Y2Te (C2/m)
functional: r²SCAN+rVV10
density of states at the Fermi level: 0.63 per eV per atom

NiAl(110)/ZrO$_{2}$(210) (polar orthorhombic hafnia type)
functional: r²SCAN+rVV10 with HSE06 band edges
E$_{c}$ − E$_{F}$ at the interface: 1.82 eV

Ir1 Pd2 Zn4 (I4/mmm, no. 139)
functional: r2SCAN meta-GGA
partial DOS of Ir 5d states at E$_{F}$ per eV and Ir atom: 0.23
partial DOS of Pd 4d states at E$_{F}$ per eV and Pd atom: 0.16
partial DOS of Zn 3d states at E$_{F}$ per eV and Zn atom: 0.008

As2 Fe1 O8 Sr1 (C2/m, no. 12)
functional: r²SCAN+U shifted to the HSE06 gap
calculated blueshift of the absorption onset from the bandgap: 0.04 eV
photon energy at which the direct absorption coefficient reaches 10 μm⁻¹: 2.19 eV
absorption coefficient at 589 nm from direct transitions: 6.2 per μm
maximum theoretical PV efficiency for a 0.5-micrometer-thick absorber (direct absorption only): 28.1 %

Li3 Nb4 O12 (P1, no. 1)
functional: r2SCAN meta-GGA
44 component of the elastic stiffness tensor in Voigt notation: 51.0 GPa
55 component of the elastic stiffness tensor in Voigt notation: 63.1 GPa
66 component of the elastic stiffness tensor in Voigt notation: 69.4 GPa
14 component of the elastic stiffness tensor in Voigt notation: 1.2 GPa
15 component of the elastic stiffness tensor in Voigt notation: -1.1 GPa
16 component of the elastic stiffness tensor in Voigt notation: -10.5 GPa

FrKBr2 (R-3m)
functional: r²SCAN+rVV10
distance to the convex hull: 40 meV per atom
ρ: 4.19 g/cm^3
formation energy per atom including spin-orbit coupling: -1.945 eV/atom

Cu3 Pd4 Sn2 (C2/m, no. 12), +1% biaxial strain parallel to (100)
functional: HSE06 hybrid DFT
D(E) averaged from about 0.2 eV below to about 0.2 eV above E$_{F}$: 0.216 states/eV per atom
elastic strain energy: 2.268 meV per atom
mean in-plane stress σ$_{∥}$ (positive = tensile): 2.322 GPa

Cs2KMn3F12 (C2/c)
functional: r²SCAN+U
bulk elastic modulus: 32 GPa

Al2 Cu1 Hf2 Ni3 (P$\bar{4}$m2, no. 115)
functional: PET-OMat-S (machine-learned potential)
single-crystal elastic constant C44: 49.30 GPa
ν$_{VRH}$: 0.372
isotropic aggregate V$_{P}$: 4.696 km s⁻¹
shear sound speed (polycrystalline): 2.118 km s⁻¹
θ$_{D}$^el: 293.6 K

Cu1 Nd1 S2 (P2$_{1}$/c, no. 14)
functional: r2SCAN meta-GGA
E$_{f}$: -1.61 eV/atom

Ir1 Sr3 (Cmcm, no. 63)
functional: r²SCAN+rVV10
net magnetization: 0.00 μB per atom

In3 Sb1 Se6 (P2$_{1}$/m, no. 11)
functional: r²SCAN+rVV10
main component V$_{zz}$ of the EFG tensor at Sb: -10.3 ×10²¹ V/m²
EFG asymmetry parameter η at the Sb site: 0.18
magnitude of e²qQ/h at the Sb site: 135 MHz
highest pure quadrupole resonance frequency of antimony: 40.1 MHz

potassium thioantimonite (K$_{3}$SbS$_{3}$) (P2$_{1}$3, no. 198)
functional: HSE06 hybrid DFT
calculated bandgap: 3.55 eV

gallium selenide (GaSe) (Cm, no. 8)
functional: HISS+SOC
calculated bandgap: 1.65 eV
experiment: GaSe (P-6m2): band gap = 1.99 eV (band-edge photoluminescence peak)

CH$_{9}$Cl$_{2}$N$_{5}$ (P2$_{1}$/c, no. 14)
functional: r²SCAN+rVV10
effective mass of holes at 15° to the ab-plane normal: 7.7 m_0
hole eff. mass (15° from a): 14 m_0
hole effective mass along the b axis: 23 m_0

Al1 Be1 Li1 S4 Zn1 (Pc, no. 7)
functional: r2SCAN meta-GGA
E$_{compound}$ − E$_{competing}$ phases: 23 meV per atom

Ba2 N8 Si5 (Pmn2$_{1}$, no. 31), P substitutional on Si (PSi), site at 0 0.95 0.69, multiplicity 2, Wyckoff letter a
functional: r²SCAN with HSE06 band edges
(+/0) defect level above the top of the valence band: 3.94 eV
(+/0) defect level below the bottom of the conduction band: 0.19 eV

Cu3 Ni1 (C2/m, no. 12)
functional: r2SCAN meta-GGA
ω$_{p}$: 6.3 eV
rms Fermi velocity √⟨v_F²⟩: 0.59 ×10⁶ m/s
electron–phonon coupling-weighted log-average phonon energy ħω_log: 20 meV
Allen–Dynes root-mean-square phonon frequency ω$_{2}$: 23 meV
EPC constant λ × second moment of the phonon energy ⟨ω²⟩: 52 meV²
energy below which phonons contribute 50% of the EPC constant λ: 22 meV

Ba5 Ir2 O9 (P321, no. 150)
functional: r2SCAN meta-GGA
averaged Ba self-IFC: 102 N/m
averaged Ir self-IFC: 623 N/m
averaged O self-IFC: 150 N/m

Se4 Te3 (C2/m, no. 12), p-type carriers
functional: r²SCAN with spin–orbit coupling
remark: The undoped crystal's own electrons and holes change the coefficient by 10 μV/K or more up to 10²¹ per cm³ at 300 K, up to 10²¹ at 600 K and up to 10²¹ at 900 K, and the second set's often at heavier doping and lower temperature too. Those values, of which some even have their sign reversed, hang on the overlap, and on giving electrons and holes the same relaxation time. r2SCAN can close a real gap. HSE06 gives these bands no gap
thermopower at 900 K for a doping level of 1e+18 cm⁻³: 10 μV K⁻¹
thermopower at 900 K for a doping level of 1e+19 cm⁻³: 9 μV K⁻¹
thermopower at 900 K for a doping level of 1e+20 cm⁻³: 9 μV K⁻¹
thermopower at 900 K for a doping level of 1e+21 cm⁻³: 5 μV K⁻¹

As2 Ba1 (Pc, no. 7)
functional: r2SCAN meta-GGA
calculated bandgap: 0.59 eV

zinc-blende gallium phosphide, Ta interstitial migration, q = 0, unpaired electrons: 1
functional: r2SCAN meta-GGA
remark: The search reached its limit of time before it had tried every likely hop, so a lower path is likelier than usual; If the spin changes on the way, to 3 unpaired electrons, the barrier in r2SCAN could be as low as 1.66 eV; If the spin changes on the way, to 3 unpaired electrons, the barrier in HSE06 could be as low as 1.70 eV
migration energy for three-dimensional diffusion: 1.95 eV

As1 Ge1 P1 Zn1 (Cc, no. 9), p-type carriers
functional: r²SCAN with spin–orbit coupling
peak relaxation-time-normalized power factor at 300 K with S at least 100 μV K⁻¹ in absolute value: 9.2 ×10¹⁰ W/(m K² s)

Br1 Cu1 I1 O2 Sr2 (I4mm, no. 107)
functional: r²SCAN+rVV10
m$_{h}$ (∥ ab): 0.41 m_0